AM05 predicts that rock-salt CaSe (Fm-3m) has a directionally averaged hole effective mass (harmonic mean) of 0.386 m0.
DFT-r2SCAN gives RbBF4 (Pnma) a density of 3.15 g/cm³, an E_hull (compound itself excluded from the hull) of -299 meV atom⁻¹ and a cohesive energy of 5.00 eV atom⁻¹.
PET-OMAD, Reuss's bound at 300 K, on a structure that the potential relaxed and DFT didn't predicts that LiCu3Zn2 (P-3m1) has a MLFF Reuss bound on the bulk modulus at room temperature of 92 GPa.
DFT-PBE gives orthorhombic Cu₂KS₄Ta (Ama2) an average volume per atom of 24.7 Å³ per atom.
HSE03 gives trigonal AlAsO₄ (P3₁21) (under biaxial strain of +3% in the (0001) plane, other dimensions fixed) a computed bandgap energy of 5.31 eV.
DFT-r2SCAN predicts that orthorhombic AlMgSc₂ (Cmcm) has a density of 2.80 g/cm³, a cohesive energy of 3.63 eV atom⁻¹ and a DOS at the Fermi level of 0.701 per eV per atom.
WC predicts that a (112̄0) surface slab of Cd₂Sb₂Sr (~9 Å thick) has an ionisation energy of 3.96 eV.
r2SCAN+rVV10 gives triclinic Br₃Hg₂SSi (P1̄) an E_form of -0.56 eV atom⁻¹.
r2SCANh gives monoclinic AlS₃Si (C2/m) a computed E_g (direct) of 3.77 eV, a density of 2.51 g/cm³ and an E_hull (compound itself excluded from the hull) of 51 meV atom⁻¹.
PBEsol with the coupling to phonons gives PtGe2 (Fm-3m) an electronic specific heat coefficient γ of 4.91 mJ/(mol K²).
DFT-r2SCAN gives L12 In₃Y an intrinsic resistivity at 300 K of 13.2 μΩ cm. As measured, In3Y (Pm-3m) has a resistivity of 8 μΩ cm (single crystal, 295 K, four-wire resistance).
SCC-DFTB (tight binding) gives hexagonal close-packed Ag a lowest optical-branch frequency at the BZ center (negative for an imaginary mode) of 39.53 cm-1.
r2SCAN, averaged at 300 K gives orthorhombic BeGeN₂ (Pna2₁) a mean hole effective mass m_h* of 1.29 m0.
vdW-DF-C09 gives an isolated sheet of rhombohedral Bi₂Te₃ (R3̄m) (1 monolayer) a cleavage energy E_cl of 0.45 J/m^2.
DFT-HSE06 gives trigonal B₂F₂O₃Pb (P31m) a computed E_g (direct) of 7.03 eV.
DFT-r2SCAN predicts that TaRhGe (F-43m) has an average volume per atom of 17.4 Å³ per atom.
PBE+D3(BJ) gives In3GaS4 (Cm) a cell length a of 16.09 Å, a b-axis lattice constant of 3.801 Å, a c-axis lattice parameter of 6.610 Å, a density of 4.499 g/cm³, an average nearest-neighbor distance ⟨d_NN⟩ of 2.457 Å and a β angle of the conventional unit cell of 97.91 °.
DFT-HSE06 gives orthorhombic CaBr₂·H₂O (Imm2) a computed bandgap energy of 5.37 eV.
DFT-r2SCAN predicts that alpha-Ti (P63/mmc) has an average volume per atom of 17.3 Å³ per atom. Experiment gives it a volume of 17.66 Å³/atom (diffraction).
DFT-r2SCAN predicts that SrGaSnH (P3m1) (+1.6% biaxial strain in the (0001) plane) has a lowest optical-branch frequency at the BZ center (negative for an imaginary mode) of 99.07 cm-1.
DFT-r2SCAN gives triclinic Na₄O₄Si (P1̄) a net magnetization of 0.00 μB per atom.
r2SCAN+rVV10 gives tetragonal MgRbSb (P4/nmm) a computed bandgap energy of 1.48 eV.
DFT-r2SCAN gives monoclinic Ba₃Li₄N₆Si₂ (C2/m) an average volume per atom of 13.4 Å³ per atom.
DFT (LDA) predicts that an isolated sheet of 2H-S₂Ta (1 monolayer) has a cleavage energy E_cl of 0.41 J/m^2.
r2SCAN+rVV10 gives trigonal Pd₂Se₃Te₄ (P3m1) an E_form of -0.21 eV atom⁻¹.
DFT-r2SCAN predicts that K2MoO4 (C2/m) has a density of 3.12 g/cm³, an E_hull (compound itself excluded from the hull) of -135 meV atom⁻¹ and a cohesive energy of 4.95 eV atom⁻¹. Experiment gives it a density of 3.105 g/cm³ (monoclinic, X-ray powder diffraction).
DFT-r2SCAN gives Ag2HgSnS4 (I-42m) an E_hull (compound itself excluded from the hull) of -3 meV atom⁻¹.
r2SCAN+rVV10 gives rhombohedral SbTeYZn (R3m) a density of 5.47 g/cm³, an E_hull (compound itself excluded from the hull) of 277 meV atom⁻¹ and a cohesive energy of 3.54 eV atom⁻¹.
PBE+D3(BJ) gives a sheet of PbF4 (I4/mmm) (1 layer) a cleavage energy E_cl of 0.25 J/m^2.
DFT-PBE gives orthorhombic Ni₂OsTa₄W (Pmma) a density of 16.22 g/cm³, an E_hull (compound itself excluded from the hull) of 11 meV atom⁻¹, a cohesive energy of 7.65 eV atom⁻¹ and a DOS at the Fermi level of 0.40 per eV per atom.
PET-OMAD-S (machine-learned potential) predicts that defect chalcopyrite CdGa₂Te₄ (I4̄) has an average volume per atom of 31.3 Å³ per atom. In the lab, CdGa2Te4 (I-4) shows a volume of 31.32 Å³/atom (diffraction).
r2SCAN+rVV10 predicts that monoclinic ISbSe₅Zr₂ (P2₁/m) (spin polarization neglected) has an average volume per atom of 28.4 Å³ per atom.